{"compound": "MnSb2", "space_group": "Pa-3", "system": "(100) surface", "method": "r2SCAN", "WF [eV]": 4.19}
{"compound": "orthorhombic CaZrO3", "space_group": "Pnma", "system": "Al on Zr's site", "method": "r²SCAN with HSE06 band edges", "remark": "further charges may be stable", "ZPL of the conduction-band-to-defect transition (initial charge state 0) [eV]": 4.40, "Franck–Condon relaxation energy on electron trapping by the 0 charge state [eV]": 1.33, "mean energy of the phonons coupled to electron capture by a center of charge 0 [meV]": 56, "lower limit on the Huang–Rhys factor for electron capture by a center of charge 0": 23.7, "classical electron capture barrier ΔE_b (initial charge 0) [eV]": 1.77, "peak photon energy emitted if electron capture by the 0 charge state is radiative [eV]": 3.07}
{"compound": "Cr5B3", "space_group": "I4/mcm", "system": "at 300 K", "method": "r2SCAN", "remark": "metallic, and in good metals electrons carry most of the heat; the lattice part leaves out scattering by electrons, so may be too high", "lattice thermal conductivity κ_L [W/(m·K)]": 53, "κ_lat without phonon-isotope scattering [W/(m·K)]": 58, "lattice thermal conductivity including grain-boundary scattering (100 nm grains) [W/(m·K)]": 22, "thermal diffusivity due to phonons [mm²/s]": 16, "constant-volume volumetric heat capacity ρc_v [MJ/(m³ K)]": 3.38, "C_v-weighted anharmonic phonon linewidth as % of frequency": 0.31, "experiment": "thermal conductivity 15.8 W/(m K) (293 K)"}
{"compound": "(TiO2)0.496(Bi2O3)0.233(Ta2O5)0.18(La2O3)0.09 glass", "method": "r²SCAN+rVV10", "remark": "a learned potential made the glass; this method failed its lab check; its conductivities tend to be low", "600 K thermal conductivity by the Allen-Feldman (AF) method [W/(m·K)]": 0.828}
{"compound": "Na2CsBN2", "space_group": "I4/mmm", "method": "rev-vdW-DF2", "ΔE_f [eV per atom]": -0.62}
{"compound": "MgS2O7", "space_group": "P-1", "system": "C on the O site, Wyckoff position 2i (0.22, 0.52, 0.86)", "method": "r²SCAN with HSE06 band edges", "no. of unpaired e⁻ (charge +2)": 0.00, "no. of unpaired e⁻ (charge +1)": 1, "no. of unpaired e⁻ (charge 0)": 0.00, "no. of unpaired e⁻ (charge -1)": 1, "no. of unpaired e⁻ (charge -2)": 0.00}
{"compound": "HfSnO4", "space_group": "Cmmm", "system": "+1% biaxial strain in the (001) plane", "method": "r2SCAN", "volume [A^3/atom]": 12.5}
{"compound": "RuTiGe", "space_group": "Ima2", "method": "r2SCAN", "plasma frequency [eV]": 1.69, "root-mean-square Fermi velocity [×10⁵ m/s]": 2.34, "product of electrical resistivity ρ and carrier mean free path λ [×10⁻¹⁶ Ω m²]": 43.3, "plasma frequency along the direction where it is lowest [eV]": 1.25, "max. plasma freq. [eV]": 2.33, "ρλ product along the best axis [×10⁻¹⁶ Ω m²]": 24.7}
{"compound": "MoNbSSe3", "space_group": "P3m1", "method": "rVV10", "ΔE_f [eV per atom]": -0.79}
{"compound": "Al2S3", "space_group": "I41/amd", "method": "r2SCAN", "dimensionless Fröhlich coupling strength for electrons": 0.858, "electron polaron binding energy [meV]": 49, "polaron mass for electrons [m0]": 0.46}
{"compound": "C3H3AgN2", "space_group": "Pbca", "method": "r²SCAN+rVV10", "E(VB) − E(VB−1) [eV]": 0.00}
{"compound": "VMgO2", "space_group": "I41/amd", "method": "r2SCAN", "ΔE_f [eV per atom]": -2.59}
{"compound": "PbB2HfSe6", "space_group": "R-3", "method": "MS-B86bl", "ΔE_f [eV per atom]": -0.40}
{"compound": "K2ZnN4H8", "space_group": "P-1", "method": "r2SCAN", "static dielectric constant ε_0": 5.6}
{"compound": "MgP2", "space_group": "P43212", "method": "r²SCAN + spin-orbit coupling", "intrinsic electrical conductivity in the a direction divided by the relaxation time at 900 K [×10¹⁸ per Ω m s]": 0.00043, "intrinsic electrical conductivity in the c direction divided by the relaxation time at 900 K [×10¹⁸ per Ω m s]": 0.00036}
{"compound": "SrSeF6", "space_group": "Fm-3m", "method": "r2SCAN", "distance to the convex hull [meV per atom]": 116, "cohesive energy [eV per atom]": 3.80, "ρ_calc [g cm⁻³]": 2.83}
{"compound": "Hf0.76Zr0.17Y0.07O0.843N0.748 glass", "method": "r2SCAN", "remark": "a learned potential made the glass", "static dielectric constant": 27.051}
{"compound": "PtZnSr3O6", "space_group": "R-3c", "method": "r2SCAN", "vibrational free energy at 50 K [meV per atom]": 53, "vibrational free energy at 100 K [meV per atom]": 51, "vibrational free energy at 200 K [meV per atom]": 38, "vibrational free energy at 298 K [meV per atom]": 18, "vibrational free energy at 600 K [meV per atom]": -85, "vibrational free energy at 1000 K [meV per atom]": -279}
{"compound": "SnCo2Fe2", "space_group": "R-3m", "method": "HSE06", "remark": "doubtful: it includes the strain energy of another functional's geometry", "ΔE_f [eV per atom]": -0.11}
{"compound": "rhombohedral MoS2", "system": "p-type conduction", "method": "r²SCAN + spin-orbit coupling", "remark": "The undoped crystal's own electrons and holes change the coefficient by 10 μV/K or more up to 10¹⁸ per cm³ at 900 K, and the second set's often at heavier doping and lower temperature too. Those values hang on the gap, and on giving electrons and holes the same relaxation time. r2SCAN usually makes a gap too narrow. HSE06 gives these bands a gap of 1.41 eV", "peak thermoelectric power factor per relaxation time at 300 K [×10¹⁰ W/(m K² s)]": 3.6, "peak thermoelectric power factor per relaxation time at 600 K [×10¹⁰ W/(m K² s)]": 10, "peak thermoelectric power factor per relaxation time at 900 K [×10¹⁰ W/(m K² s)]": 19}
{"compound": "(10-10)-oriented ZnCuRhMg3Y3 surface", "space_group": "P-6", "system": "terminated by half a plane of Mg, with MgCu beneath", "method": "r2SCAN", "WF [eV]": 3.35}
{"compound": "AlGaMgGe", "space_group": "Pm", "method": "r2SCAN", "interband ε_2 at 0.5 eV": 33, "interband ε_2 at 0.75 eV": 36, "interband ε_2 at 1 eV": 33, "interband ε_2 at 1.25 eV": 57, "interband ε_2 at 1.5 eV": 57, "interband ε_2 at 2 eV": 53}
{"compound": "SbNF10", "space_group": "P4/n", "method": "r²SCAN+rVV10", "volume [A^3/atom]": 13.2}
{"compound": "HgCd3STe3", "space_group": "P3m1", "system": "-1% [11-20] uniaxial strain", "method": "SOGGA11", "frequency of the lowest Γ-point optical mode (negative values denote imaginary frequencies) [cm-1]": 22.03}
{"compound": "rock salt CrN", "space_group": "Fm-3m", "method": "PBE", "remark": "in the listed cell's axes, as a mean over any domains of the calculated Pmmn structure", "single-crystal elastic constant C11 [GPa]": 538, "single-crystal elastic constant C12 [GPa]": 109, "single-crystal elastic constant C13 [GPa]": 109, "single-crystal elastic constant C33 [GPa]": 538, "single-crystal elastic constant C44 [GPa]": 123, "single-crystal elastic constant C66 [GPa]": 123, "experiment": "CrN (Fm-3m): C11 540 GPa (film, X-ray diffraction strain analysis of a polycrystalline coating)"}
{"compound": "PtFrSb", "space_group": "P21/c", "method": "r²SCAN+rVV10", "Bader partial charge averaged over Fr sites [e]": 0.74, "Bader partial charge averaged over Pt sites [e]": -0.87, "Bader partial charge averaged over Sb sites [e]": 0.13}
{"compound": "HfMn4Zn", "space_group": "F-43m", "method": "SevenNet-l3i5 (machine-learned potential)", "Hill-averaged shear modulus G_H [GPa]": 51.16, "aggregate Young's modulus Y (VRH) [GPa]": 135.4, "single-crystal elastic constant C11 [GPa]": 170.1, "single-crystal elastic constant C12 [GPa]": 106.7, "single-crystal elastic constant C44 [GPa]": 70.55, "Poisson's ratio (Voigt–Reuss–Hill average)": 0.323}
{"compound": "Rb4ZnCdSiSn", "space_group": "Cm", "method": "r2SCAN", "volume [A^3/atom]": 38.2}
{"compound": "Pu2TlO6", "space_group": "P-31m", "method": "r2SCAN", "m(O) [Bohr magnetons]": -0.09}
{"compound": "Ir2Nb2Y", "space_group": "I4/mmm", "method": "r2SCAN", "EFG V_zz (Y) [×10²¹ V/m²]": 1.58, "asymmetry parameter of the electric field gradient at Y": 0.00, "EFG V_zz (Nb) [×10²¹ V/m²]": 6.23, "asymmetry parameter of the electric field gradient at Nb": 0.00, "magnitude of e²qQ/h at the Nb site [MHz]": 48.2, "maximum niobium nuclear quadrupole resonance (NQR) frequency [MHz]": 8.03}
{"compound": "CeRbTeSe", "space_group": "R3m", "method": "r²SCAN+rVV10", "electron effective mass in the ab plane [m0]": 13}
{"compound": "BeBa2P2", "space_group": "Ibam", "system": "at T = 300 K", "method": "r²SCAN+rVV10", "median mean free path of heat-carrying phonons [nm]": 37, "median velocity of the phonons responsible for heat conduction [km s⁻¹]": 2.1, "median phonon lifetime (heat-carrying modes) [ps]": 16}